Calculated properties

According to TASK, indium incorporated on the calcium sublattice in calcium sulfate (CaSO4) (I41/a) (on 1 of 8 sublattice sites) has a calculated widest band gap in the vicinity of the Fermi level of 3.285 eV and a calculated energy of the lowest unoccupied state relative to the highest occupied state of 1.290 eV. At the r2SCAN+U level, BaCeCl5 (C2/c) shows a saturation magnetization of 0.061 T. At the r2SCAN+rVV10 level, the WS2(0001) (P63/mmc)/Ta2O5(100) (C2/c) interface shows an ideal work of separation (W_sep) of 0.392 J/m2, a shortest distance across the interface of 2.98 angstrom and an interface dipole potential step ΔV of -0.203 eV. According to DFT (r2SCAN), Rh4Sn5 (Fmmm) has a ratio of absorption cross-section to particle volume for a small sphere suspended in water at wavelengths of 400 to 700 nm of 15 μm²/μm³ and a ratio of absorption cross-section to particle volume for a small sphere suspended in water at wavelengths of 700 to 1350 nm of 3.4 μm²/μm³. At the r2SCAN+rVV10 level, Pb2CdBr6 (P-3) shows a specific heat cv at 298 K of 0.219 J g⁻¹ K⁻¹. At the DFT (LDA) level, Ca3Au2Zn2Sb4 (P-3m1) ((0001) biaxial strain, ε = +2.4%) shows a near-Fermi-level density of states (DOS, window half-width ≈ 0.4 eV) of 0.141 states/eV per atom. At the r2SCAN+U level, SrLa2Mn2O7 (I4mm) shows a bulk modulus B of 155 GPa. According to BLYP, C15 ScIr2 has an enthalpy of formation of -0.85 eV atom⁻¹. As measured, it has a formation enthalpy of -198.9 kJ/mol (powder, direct synthesis calorimetry). At the DFT (r2SCAN) level, PaNiRh2 (P4/mmm) shows a dNN(Ni–Rh) of 2.79 angstrom and a dNN(Pa–Rh) of 2.79 angstrom. At the r2SCAN shifted to the HSE06 gap level, LiCa2HgF8 (P-1) shows an index of refraction at 589 nm for light polarized 25° from the c-axis of 1.53, a real part of the refractive index at 589 nm with the electric field 25° off the a axis of 1.75 and a n(589 nm) at 33° from the b axis of 2.27. At the r2SCAN+U shifted to the HSE06 gap level, Ba5Fe3W2O15 (C2/m) shows a calculated offset of the absorption onset above the band gap of 0.40 eV, a direct absorption edge (α = 10 μm⁻¹) of 3.48 eV, an α_dir(589 nm) of 0.019 per μm and a theoretical maximum power conversion efficiency of a 0.5 μm thick solar cell from direct absorption of 13.0 %. According to r2SCAN with HSE06 band edges, hafnium incorporated on the silicon sublattice in 4H-silicon carbide (Wyck. 2a, frac. coords. 0 0 0, most defect-favoring growth limit) has an E_form at the VBM (q = 0) of 3.04 eV and an E_form at the VBM (q = -1) of 6.62 eV. At the r2SCAN+rVV10 level, Ibam Ba2ZnAs2(010) on P2/c ScNbO4(11-1) shows an ideal work of separation (W_sep) of 0.74 J/m2, a shortest distance across the interface of 2.62 angstrom and an interface dipole potential step ΔV of -1.54 eV. According to r2SCAN+U, ScGeMoO6 (P42nm) has a Pugh's ratio B/G of 2.05, a longitudinal speed of sound of 8.51 km s⁻¹, a transverse sound velocity of 4.63 km s⁻¹, a mean sound speed of 5.16 km s⁻¹, a T_Debye of 696 K and a κ_min of 2.0 W/m·K. At the r2SCAN+U level, Cu2ZnNiO5 (R-3m) shows an enthalpy of formation of -1.01 eV atom⁻¹. At the DFT (r2SCAN) level, TaMnIrPt (Pmmm) shows a modulus of the Ta atomic spin moment with SO coupling of 0.40 μ_B, a modulus of the Mn atomic spin moment with SO coupling of 3.36 μ_B and a net spin magnetisation including spin-orbit coupling of 2.88 μB per formula unit. At the DFT-PBEsol level, BAl4As4Sb (Imm2) shows an atomic volume of 22.1 Å^3/atom. According to r2SCAN with HSE06 band edges, tungsten on the strontium site in Sr3WN4 (Pmn21) (4b position, fractional coordinates 0.24, 0.33, 0.5) has a ZPL of the conduction-band-to-defect transition (initial charge state +3) of 1.75 eV, a Franck–Condon relaxation energy on electron trapping by the +3 charge state of 0.83 eV, a mean phonon energy Eph for capture of an electron by the +3 charge state of 30 meV, a classical energy barrier to non-radiative electron capture by the defect in charge state +3 of 0.26 eV, a photoluminescence peak energy for radiative recombination of a conduction-band electron with the defect in charge state +3 of 0.93 eV and an emission linewidth at 300 K for electron capture by the +3 charge state of 0.51 eV. According to r2SCAN+rVV10 with HSE06 band edges, a vertical GeSe/In2Se3-tet heterostructure of monolayers has a conduction band offset Ec(GeSe) − Ec(In2Se3-tet) of 0.825 eV. According to DFT (r2SCAN), NaNb2O4(PO4) (P212121) has a sodium electric field gradient (Vzz) of 0.86 ×10²¹ V/m², a Na quadrupolar asymmetry parameter ηQ of 0.55, a magnitude of the Na quadrupole coupling constant of 2.17 MHz, a position of the highest-frequency peak in the sodium NQR spectrum of 1.14 MHz, a phosphorus electric field gradient (Vzz) of 1.51 ×10²¹ V/m² and a P quadrupolar asymmetry parameter ηQ of 0.31. At the hybrid DFT (HSE06) level, a thin (0001)-oriented layer of YbAl2Ge2 (~14 Å thick, outermost Al replaced by In) (remark: doubtful) shows a near-Fermi-level density of states (DOS, window half-width ≈ 0.2 eV) of 0.162 states/eV per atom. According to r2SCAN+D3(BJ)-ATM, Cu2ZnI4 (I-42m) (ε_[100] = +2%, uniaxial) has an energy relative to the unstrained structure of 0.824 meV/atom and a uniaxial stress (tension positive) of 0.440 GPa. According to DFT (r2SCAN), a largely disordered Zn3Ti gate on a-HfSiO4, with 2 interfacial O atoms per nm² (remark: a learned potential made the glass) has a metal work function after separation from the dielectric of 4.201 eV and a work of adhesion Wad for rigid separation of 1.644 J/m2. According to r2SCAN+rVV10, Ag2Al2TeSe3 (C2) has a silver electric field gradient (Vzz) of 4.13 ×10²¹ V/m², an Ag quadrupolar asymmetry parameter ηQ of 0.23, an aluminum electric field gradient (Vzz) of 0.21 ×10²¹ V/m², an Al quadrupolar asymmetry parameter ηQ of 0.34, a magnitude of the Al quadrupole coupling constant of 0.743 MHz and a position of the highest-frequency peak in the aluminum NQR spectrum of 0.218 MHz.